{"compound": "(110)-oriented pyrite-type MgTe₂ surface", "space_group": "Pa3̄, No. 205", "system": "top layer Te, then Mg (out of Mg₂Te₂) and Te, from the bulk band edges", "method": "r2SCAN+rVV10", "surface EA [eV]": 4.18}
{"compound": "(100)-oriented Hg₃ZnTe₄ surface", "space_group": "I4̄2m, No. 121", "system": "t_film = 16.0 Å", "method": "GGA-PBEsol", "surface EA [eV]": 4.35}
{"compound": "Cs3Au2Br11", "space_group": "P21/c", "system": "(001) surface, ending in Br over Br and AuBr, from the bulk band edges", "method": "HSE", "surface EA [eV]": 4.96}
{"compound": "Sr2H3I", "space_group": "P-3m1", "system": "(0001) surface, ending in half a plane of I over Sr, from the bulk band edges", "method": "r²SCAN", "surface EA [eV]": 2.33}
{"compound": "(213̄0)-oriented hexagonal delafossite CuScO₂ surface", "system": "top layer CuO₂, then 2 Sc, from the bulk band edges", "method": "HSE", "surface EA [eV]": 1.46}
{"compound": "(011)-oriented AgAlTeS surface", "space_group": "I2₁2₁2₁, No. 24", "system": "top layer S, then Al, from the bulk band edges", "method": "HSE", "surface EA [eV]": 4.21}
{"compound": "Pb4S3Se", "space_group": "P21/m", "system": "(001) surface, 11.9 Å film", "method": "GGA-PBEsol", "surface EA [eV]": 3.45}
{"compound": "Ti2Pd2InBi", "space_group": "I-42d", "system": "(001) surface, ending in half a plane of Pd over Ti2InBi, from the bulk band edges", "method": "r²SCAN", "surface EA [eV]": 3.78}
{"compound": "(131)-oriented CuMg₅O₆ surface", "space_group": "C2/m, No. 12", "system": "top layer CuMg₅O₆, then CuMg₅O₆, from the bulk band edges", "method": "HSE", "surface EA [eV]": 1.85}
{"compound": "(101)-oriented Ba₃Al₂As₄ surface", "space_group": "Pnma, No. 62", "system": "top layer 2 Ba, then BaAs, from the bulk band edges", "method": "HSE", "surface EA [eV]": 1.26}
{"compound": "(100)-oriented perovskite LuGaO₃ surface", "space_group": "Pnma, No. 62", "system": "t_film = 11.0 Å", "method": "HSE", "surface EA [eV]": 3.07}
{"compound": "(101̄2)-oriented NiMn(SeO₄)₂ surface", "space_group": "P3̄m1, No. 164", "system": "top layer O, then 2 O, from the bulk band edges", "method": "HSE", "surface EA [eV]": 4.73}
{"compound": "(112̄0)-oriented Sc₂SiSe surface", "space_group": "R3̄m, No. 166", "system": "t_film = 3.8 Å", "method": "HSE", "surface EA [eV]": 3.67}
{"compound": "ZnAs2", "space_group": "P43212", "system": "(001) surface, 19.3 Å film", "method": "r²SCAN", "surface EA [eV]": 3.56}
{"compound": "BaAl2O4", "space_group": "P212121", "system": "(010) surface, ending in 2 Al over 2 O, from the bulk band edges", "method": "HSE", "surface EA [eV]": 1.62}
{"compound": "(010)-oriented Pb₃CdSeTe₃ surface", "space_group": "Cm, No. 8", "system": "t_film = 4.4 Å", "method": "GGA-PBEsol", "surface EA [eV]": 3.45}
{"compound": "(001)-oriented Mn₂Si(P₂O₇)₂ surface", "space_group": "C2/c, No. 15", "system": "top layer O, then O and P, from the bulk band edges", "method": "r2SCAN+U", "surface EA [eV]": 3.27}
{"compound": "(101̄0)-oriented NaNbS₂ surface", "space_group": "P6₃/mmc, No. 194", "system": "top layer S, then NaNb, from the bulk band edges", "method": "r²SCAN", "surface EA [eV]": 3.58}
{"compound": "P2S3", "space_group": "Pmn21", "system": "sheet, 3 layers", "method": "r2SCAN+D3(BJ)", "surface EA [eV]": 3.68}
{"compound": "MgSi16O32", "space_group": "P2/m", "system": "(110) surface, ending in Si (out of Si2O3) over SiO3 (out of Si2O3) and O, from the bulk band edges", "method": "r²SCAN", "surface EA [eV]": 2.17}
{"compound": "Ca2CrNbO6", "space_group": "P21/c", "system": "(001) surface, ending in Ca2O2 over 2 O, from the bulk band edges", "method": "HSE", "surface EA [eV]": 0.89}
{"compound": "gamma-InSe", "space_group": "R3m, No. 160", "system": "two-dimensional structure, 3-layer slab", "method": "r2SCAN+rVV10", "surface EA [eV]": 4.56, "expt.": "InSe (layered, R3m): surface electron affinity = 4.45 eV (few layers)"}
{"compound": "CaLaCuSe2S", "space_group": "Cmcm", "system": "(001) surface, ending in half a plane of CaCuS over Se, from the bulk band edges", "method": "r²SCAN", "surface EA [eV]": 3.95}
{"compound": "(0001)-oriented BaGa(BO₃)F₂ surface", "space_group": "P6₃/m, No. 176", "system": "top layer F, then Ba, from the bulk band edges", "method": "HSE", "surface EA [eV]": 0.06}
{"compound": "Ni₄ZnO₅", "system": "(001)-oriented film, around 7 Å thick, {110} surface in the parent cubic setting", "method": "HSE", "remark": "not the ground state; doubtful", "EA [eV]": 3.27}
{"compound": "(100)-oriented defect chalcopyrite MnGa₂Se₄ surface", "system": "top layer a half-occupied layer of Se, then MnGa₂, from the bulk band edges", "method": "r²SCAN", "surface EA [eV]": 4.49}
{"compound": "InSiTe₃", "space_group": "P3̄1m, No. 162", "system": "two-dimensional structure, layer count 1", "method": "r2SCAN+D3(BJ)", "surface EA [eV]": 4.35}
{"compound": "SnZrS3", "space_group": "Pnma", "system": "(010) surface, 3.7 Å film", "method": "HSE", "surface EA [eV]": 3.87}
{"compound": "(310)-oriented Na₂AuBi surface", "space_group": "Cmcm, No. 63", "system": "top layer Na, then Bi, Na and 2 Au, from the bulk band edges", "method": "HSE", "surface EA [eV]": 2.15}
{"compound": "PbAl2O4", "space_group": "Ama2", "system": "(010) surface, ending in 2 Al over 3 O, from the bulk band edges", "method": "r²SCAN", "surface EA [eV]": 2.60}
{"compound": "Zn4SSe2Te", "space_group": "R3m", "system": "(11-20) surface, 8.0 Å film", "method": "r2SCAN+D3(BJ)", "surface EA [eV]": 3.40}
{"compound": "(112̄0)-oriented Na₂Li₂CaBi₂ surface", "space_group": "R3̄m, No. 166", "system": "t_film = 12.3 Å", "method": "HSE", "surface EA [eV]": 3.05}